Simulation summary

We ran r²SCAN on Hf6WZn5 [Cmmm] and found that its permittivity at 633 nm (ε1) is 7.4 and its permittivity at 633 nm (ε2) is 25.
When V2Mn2Fe2GeSi [P-4m2] is calculated with r²SCAN, the volume is 11.1 Å³/atom.
We ran HSE06 + SOC on electron transport in SrCa8Sb6 [R-3] and found that its Seebeck coefficient at 300 K (doping 1e+18 per cm³) is -531 μV/K, its Seebeck coefficient at 300 K (doping 1e+19 per cm³) is -335 μV/K, its Seebeck coefficient at 300 K (doping 1e+20 per cm³) is -161 μV/K and its Seebeck coefficient at 300 K (doping 1e+21 per cm³) is -44 μV/K.
We ran HSE on Ba2La2O5 [C2/m] (lattice fixed to that of Ba2Y2O5) and found that its computed smallest direct gap is 4.156 eV.
When Sr2Pd3Sb [R-3m] is calculated with r²SCAN, the mean Bader basin volume (Sr) is 18.4 Å³, the mean Bader basin volume (Pd) is 23.0 Å³ and the mean Bader basin volume (Sb) is 25.8 Å³.
When a H_i center in TmAcWO6 [P312] is calculated with r2SCAN with HSE06 band edges, the unpaired electrons (charge +1) is 0.00, the unpaired electrons (charge 0) is 1 and the unpaired electrons (charge -1) is 0.00.
We ran r²SCAN on Pd3AuSn6 [R-3m] and found that its width of hyperbolic range is 0.00 eV and its mean interband ε2 from 800 to 2500 nm is 41.
We ran r2SCAN+rVV10 shifted to the HSE06 gap on C12H20MnN6O8S2 [C2/m] and found that its refractive index at 589 nm (along b) is 1.51, its refractive index at 589 nm (nearly perpendicular to the ab plane) is 1.70 and its refractive index at 589 nm (at 7° from a) is 2.15.
When Mg2IrSb [P63/mmc] is calculated with r²SCAN, the mean Bader charge (Mg) is 1.57 e, the mean Bader charge (Ir) is -2.81 e and the mean Bader charge (Sb) is -0.33 e.
When the PdAgS4 (010) surface [P2/c] (11.6 Å thick film) is calculated with HSE (remark: doubtful: it includes the strain energy of another functional's geometry), the surface energy is 0.12 J/m2.
When Cu2Mg7O9 [P-1] (at a temperature of 300 K) is calculated with r²SCAN, the cubic forces at classical thermal displacements percent of harmonic is 14 and the four phonon percent of heat carrying phonons scattering is 7.
We ran Boltzmann equation in PET-MAD, on a structure that the potential relaxed and DFT didn't on SrHf(BO3)2 [R-3] (temperature: 300) and found that its mean lattice thermal conductivity at 300 K by the Boltzmann equation in a learned potential is 3.91 W/(m K), its lattice thermal conductivity in its best direction at 300 K by the Boltzmann equation in a learned potential is 4.09 W/(m K), its lattice thermal conductivity in its worst direction at 300 K by the Boltzmann equation in a learned potential is 3.55 W/(m K), its ratio of the best direction's lattice thermal conductivity to the worst's at 300 K by the Boltzmann equation in a learned potential is 1.15, its mean lattice thermal conductivity with one isotope of each element at 300 K by the Boltzmann equation in a learned potential is 3.95 W/(m K) and its mean width of the phonons, as a share of their frequency, at 300 K by the Boltzmann equation in a learned potential is 2.44 %.
In the lab, Cs2AgBiBr6 (Fm-3m) shows a smallest direct gap of 2.5 eV (film, optical absorption). We ran TM on Cs2AgBiBr6 [Fm-3m] (P = 4 GPa) and found that its computed smallest direct gap is 2.518 eV.
When alpha-V4As3 [Cmcm] is calculated with r²SCAN, the states at the Fermi level per eV per atom of its element (V 3d) is 0.78, the states at the Fermi level per eV per atom of its element (As 4s) is 0.007 and the states at the Fermi level per eV per atom of its element (As 4p) is 0.097.
We ran AK13 on CaMg2Ga2N4 [Cm] and found that its mean electronic relative permittivity is 5.099 and its long-wavelength refractive index (mean over directions) is 2.258.
We ran r²SCAN on HfCo2Ni [P4/mmm] and found that its permittivity at 633 nm (ε1) is 16 and its permittivity at 633 nm (ε2) is 35.